Simulation summary

When MgPdSn3 in C2/m is calculated with DFT (r2SCAN), the E above hull is 130 meV per atom, the cohesive energy (E_coh) is 3.32 eV/atom, the electronic density of states at the Fermi level N(E_F) is 0.32 per eV per atom, the bare Sommerfeld coefficient is 3.75 mJ/(mol K²), the calculated density is 6.82 g/cc and the heat of formation with spin-orbit effects included is -0.197 eV/atom. We ran DFT (r2SCAN) on Os2GdNdP2O2 in No. 99 (remark: 4f levels left out) and found that its E above hull is 1 meV per atom, its electronic density of states at the Fermi level N(E_F) is 0.19 per eV per atom, its bare Sommerfeld coefficient is 3.52 mJ/(mol K²), its calculated density is 9.79 g/cc and its total magnetic moment without the Nd 4f contribution is 0.00 μB per formula unit. We ran r²SCAN+rVV10 on Hf4CaSe8 in No. 166 and found that its E above hull is 8 meV per atom, its cohesive energy (E_coh) is 5.52 eV/atom, its electronic density of states at the Fermi level N(E_F) is 0.31 per eV per atom, its bare Sommerfeld coefficient is 9.5 mJ/(mol K²), its calculated density is 6.98 g/cc and its heat of formation with spin-orbit effects included is -1.629 eV/atom. When Ni2CrTe3 in P21/m is calculated with r²SCAN+rVV10, the E above hull is 54 meV per atom, the cohesive energy (E_coh) is 3.75 eV/atom, the electronic density of states at the Fermi level N(E_F) is 0.42 per eV per atom, the bare Sommerfeld coefficient is 5.88 mJ/(mol K²), the calculated density is 6.93 g/cc and the heat of formation with spin-orbit effects included is -0.234 eV/atom. We ran DFT (r2SCAN) on CoAl6 in Cmcm and found that its E above hull is 59 meV per atom, its cohesive energy (E_coh) is 3.92 eV/atom, its electronic density of states at the Fermi level N(E_F) is 0.42 per eV per atom, its bare Sommerfeld coefficient is 7.00 mJ/(mol K²) and its calculated density is 3.57 g/cc. When SnPt4 in No. 87 is calculated with DFT (r2SCAN), the E above hull is 88 meV per atom, the cohesive energy (E_coh) is 5.42 eV/atom, the electronic density of states at the Fermi level N(E_F) is 0.63 per eV per atom, the bare Sommerfeld coefficient is 7.45 mJ/(mol K²), the calculated density is 18.47 g/cc and the heat of formation with spin-orbit effects included is -0.195 eV/atom. When Ni5SrAs3 in No. 63 is calculated with DFT (r2SCAN), the E above hull is 0.0 meV per atom, the cohesive energy (E_coh) is 4.29 eV/atom, the electronic density of states at the Fermi level N(E_F) is 0.51 per eV per atom, the bare Sommerfeld coefficient is 10.89 mJ/(mol K²) and the calculated density is 7.50 g/cc. Experiment gives it a Sommerfeld coefficient of 16.11 mJ/(mol K²) (at low temperatures, from the heat capacity, on a single crystal). When Nb2NiPd9 in P4/mmm is calculated with DFT (r2SCAN), the E above hull is 39 meV per atom, the cohesive energy (E_coh) is 4.84 eV/atom, the electronic density of states at the Fermi level N(E_F) is 0.37 per eV per atom, the bare Sommerfeld coefficient is 10.4 mJ/(mol K²) and the calculated density is 11.14 g/cc. When AlPt6Y in No. 123 is calculated with DFT (r2SCAN), the E above hull is 19 meV per atom, the cohesive energy (E_coh) is 6.10 eV/atom, the electronic density of states at the Fermi level N(E_F) is 0.68 per eV per atom, the bare Sommerfeld coefficient is 12.80 mJ/(mol K²), the calculated density is 16.71 g/cc and the heat of formation with spin-orbit effects included is -0.840 eV/atom. When PtNi5Co6 in No. 71 is calculated with DFT (r2SCAN), the E above hull is 23 meV per atom, the cohesive energy (E_coh) is 4.81 eV/atom, the electronic density of states at the Fermi level N(E_F) is 0.66 per eV per atom, the bare Sommerfeld coefficient is 18.7 mJ/(mol K²), the calculated density is 10.49 g/cc and the heat of formation with spin-orbit effects included is -0.031 eV/atom. When Au5Cs8I in No. 82 is calculated with DFT (r2SCAN), the E above hull is 26 meV per atom, the cohesive energy (E_coh) is 2.20 eV/atom, the electronic density of states at the Fermi level N(E_F) is 0.84 per eV per atom, the bare Sommerfeld coefficient is 27.7 mJ/(mol K²), the calculated density is 5.52 g/cc and the heat of formation with spin-orbit effects included is -0.461 eV/atom. We ran DFT (r2SCAN) on AlRu5V2B2 in No. 127 and found that its E above hull is 75 meV per atom, its cohesive energy (E_coh) is 6.16 eV/atom, its electronic density of states at the Fermi level N(E_F) is 0.46 per eV per atom, its bare Sommerfeld coefficient is 10.9 mJ/(mol K²) and its calculated density is 9.04 g/cc.